First-principles data

At the r2SCAN+U level, rhombohedral CoCrO3 [R-3] shows a largest on-site spin moment (sphere-integrated) of 2.36 μB.
According to r2SCAN, the orthorhombic TaGe(210) surface [Pnma] has a surface energy of 0.84 J m-2.
At the PBEsol level, coesite (silica) (-1% biaxial strain in the (010) plane) shows an atomic volume of 11.4 Å³ per atom. As measured, unstrained SiO2 (C2/c) has a volume of 11.39 Å³/atom (diffraction).
At the r2SCAN+rVV10 level, rhombohedral SrZrAs2 [R3m] shows an electronic DOS at the Fermi energy of 0.15 per eV per atom.
According to r2SCAN, La2NiAuZn [P21/m] (remark: metallic, and in good metals electrons carry most of the heat) has a bulk-to-shear modulus ratio of 5.46, a longitudinal acoustic velocity of 3.07 km s⁻¹, a shear sound velocity of 1.18 km s⁻¹, a vm of 1.34 km s⁻¹, a Debye temperature of 140 K and a lower limit of lattice thermal conductivity of 0.37 W/m-K.
According to r2SCAN+rVV10, Zr(HPO3)2 [P-3] has an average Bader volume per Zr atom of 10.0 Å^3, an average Bader volume per H atom of 9.1 Å^3, an average Bader volume per P atom of 3.6 Å^3 and an average Bader volume per O atom of 16.7 Å^3.
At the r2SCAN+rVV10 level, rhombohedral La8Bi4SbTe3 [R-3m] shows a plasma frequency of 3.49 eV, a root mean square (RMS) electron velocity on the Fermi surface of 6.53 ×10⁵ m/s, an interconnect figure of merit ρλ of 26.8 ×10⁻¹⁶ Ω m², a smallest intraband plasma frequency of 3.47 eV, an ωp,max of 3.53 eV and a resistivity–mean free path product along the best axis of 26.6 ×10⁻¹⁶ Ω m².
According to r2SCAN with HSE06 band edges, vanadium disilicide/gallium arsenide (001) (remark: this method failed a lab check: a barrier's change between two contacts on one III–V crystal; this method failed a lab check: a barrier's change between two nitrides or other such compounds on Si or Ge) has an n-type SBH of 0.53 eV and a p-type SBH of 0.70 eV.
According to r2SCAN+rVV10, melt-quenched amorphous 41Bi2O3-29.9Ta2O5-29.1PbO (mol%) (remark: a learned potential made the glass) has a mass density (ρ) of 8.363 g/cm3, a tensile modulus of 51.193 GPa, a mean cation coordination number of 5.521, an average distance between bonded atoms of 2.226 Å and an energy of formation of -2.095 eV per atom.
According to r2SCAN+rVV10, monoclinic C2H6NaO3PSe [P21/c] has a H–C nearest-neighbor distance of 1.09 Å, a C–O nearest-neighbor distance of 1.44 Å, a P–O nearest-neighbor distance of 1.50 Å, a C–Se nearest-neighbor distance of 1.96 Å and a Na–O nearest-neighbor distance of 2.25 Å.
At the HSE06 level, Ti on V's site in TlVO(SO4)2 [P212121] (remark: further charges may be stable) shows a transition level (+1/-1) above Ev of 1.22 eV and a transition level (+1/-1) below Ec of 1.49 eV.
According to PET-OMat-S (machine-learned potential), orthorhombic Ti2Zr2BiSb [Cmcm] has a shear modulus (VRH average) of 25.51 GPa, a VRH Young's modulus of 69.88 GPa, a frequency of the highest optical mode at Γ in the computed cell of 234.6 cm⁻¹, a Poisson's ratio νH in the Hill approximation of 0.370, an aggregate compressional wave velocity VP of 4.012 km s⁻¹ and a polycrystalline shear wave velocity of 1.825 km s⁻¹.
According to r2SCAN+D3(BJ), a sheet of monoclinic SnSSe [C2/m] (1 layer) has a cleavage energy Ecl of 0.29 J m-2.
According to r2SCAN, the tetragonal Y2AgAu3Al4(112) surface [P-4m2] (terminated by AuAl over Y2AgAuAl2) has a surface energy of 1.23 J m-2.
At the r2SCAN with HSE06 band edges level, Ti on Nb's site in ilmenite-type LiNbO3 [R-3] shows an unpaired electron number in the q = +2 state of 1, an unpaired electron number in the q = +1 state of 0.00 and an unpaired electron number in the q = -1 state of 0.00.
According to r2SCAN with HSE06 band edges, the point defect Fe_Hf in cubic HfS2 (hafnium disulfide) [Fd-3m] (remark: further charges may be stable) has a full width at half maximum of the emission band at 300 K for electron capture at charge +1 of 0.32 eV.